K3SbSe4 (R3c), interstitial H atom (H(i)) | the study of a defect (r2SCAN+rVV10, against HSE06's band edges) | formation energy of the defect with the Fermi level at mid-gap, under growth conditions that favour it: 1.43 eV
CoNi4Sn (F-43m) | DFT-r2SCAN | ρ: 9.27 g/cm^3 | cohesive energy of the solid: 4.32 eV/atom | DOS at the Fermi level: 0.979 per eV per atom
ordered Mg0.5Hg0.5S (P-4m2) | PBE0 | calculated lowest direct bandgap: 2.852 eV
ZnTe (F-43m) | DFT-PBE | V/N: 29.5 Å^3/atom; vs expt.: volume 28.22 Å³/atom (diffraction)
LuGeTaO6 (P312) | r2SCAN+rVV10 | ΔEf: -2.95 eV/atom
CsCoCl4 (C2/c) | r2SCAN+U | V/N: 28.8 Å^3/atom
WVSi4 (P4/mmm) | DFT-PBEsol | ΔEf: -0.50 eV/atom
ScHfZr2 (P-6m2) | DFT-r2SCAN | ρ: 7.18 g/cm^3 | decomposition energy (negative if stable): 34 meV per atom | cohesive energy of the solid: 5.43 eV/atom | DOS at the Fermi level: 1.06 per eV per atom
Rb4Pb3P4S15 (P1) | DFT-r2SCAN | V/N: 28.5 Å^3/atom
SO3I2Cl (P-1) | HSE06+D3 | calculated electronic band gap: 1.29 eV
RbGeH3 (P21/m) | DFT-r2SCAN | ΔEf: -0.19 eV/atom
LiLa3SiS7 (P63) | DFT-HSE06 | net magnetic moment μ: 0.00 Bohr magnetons per atom
MoSeTe (P2_1/m), nanosheet, 1-layer-thick film | PBE+D3(BJ) | cleaving energy: 0.53 J/m²
NaSbN2 (R-3m) | DFT-r2SCAN | directional harmonic mean hole mass ⟨1/mh*⟩⁻¹: 1.795 mₑ
CuAl5 (P4/mmm) | DFT-PBEsol | lowest optical phonon frequency at Γ (imaginary shown as negative): 74.20 cm-1
CuNiO2 (R-3m) | DFT-r2SCAN | maximum local magnetic moment: 1.08 Bohr magnetons | magnetization: 0.28 T | magnitude of the spin polarisation P at the Fermi energy: 100 % | lowest energy among non-FM spin configurations, referenced to FM: 26 meV per magnetic atom
La3InAl2H18 (P-3), temperature: 300, bands: hse06, carriers: holes, doping: 19 | phonons at Γ and the response to a field (r2SCAN) | total (electronic + ionic) dielectric constant passed to AMSET: 19.1 | effective polar optical phonon energy ħω_po: 82 meV
hcp Mg (P63/mmc), at 2 GPa | DFT-r2SCAN | phonon-limited basal-plane resistivity at 300 K: 4.020 uOhm cm | phonon-induced electrical resistivity in the c direction at 300 K: 3.569 uOhm cm | electron-phonon coupling constant λ: 0.210 | electron mean free path λ (300 K): 29.22 nm; vs expt.: Mg (P63/mmc) at ambient pressure: electron–phonon coupling constant 0.28 (point-contact (transport-like) lambda, free-electron model, point-contact spectroscopy); Mg (hexagonal, P63/mmc) at ambient pressure: resistivity 4.5 μΩ cm (single crystal, in the basal plane, 298 K), resistivity 3.8 μΩ cm (single crystal, along c, 298 K)
ordered MnGa0.5Al0.5 (I4/mmm) | DFT-r2SCAN | √⟨v_F²⟩: 4.64 10⁵ m/s
Sr2ZnWO6 (I4/m) | DFT-HSE06 | ΔEf: -2.50 eV/atom
HfGeTe (P4/nmm) | DFT-PBE | ρ: 9.69 g/cm^3 | decomposition energy (negative if stable): 10 meV per atom | cohesive energy of the solid: 4.84 eV/atom | DOS at the Fermi level: 0.15 per eV per atom; vs expt.: density 9.88 g/cm³ (tetragonal, X-ray density)
Ra2SrHf3O9 (P2_1/c) | GW (G₀W₀@r2SCAN) | calculated electronic band gap: 5.82 eV
Pt2Al3 (P-3m1), under 10 GPa | DFT-r2SCAN | density of electronic states g(E) within roughly 0.2 eV on either side of the Fermi level: 0.161 states/eV per atom | directionally averaged bare plasma frequency: 5.685 eV | Drude plasma frequency for light polarized in the basal plane: 6.222 eV | unscreened plasma frequency along c: 4.421 eV | direction-averaged ρλ: 16.66 10⁻¹⁶ Ω m² | in-plane ρλ product: 13.89 10⁻¹⁶ Ω m²
MoSCl3 (C2/c) | DFT-PBE | maximum local magnetic moment: 0.74 Bohr magnetons | magnetization: 0.00 T | lowest energy among non-FM spin configurations, referenced to FM: -16 meV per magnetic atom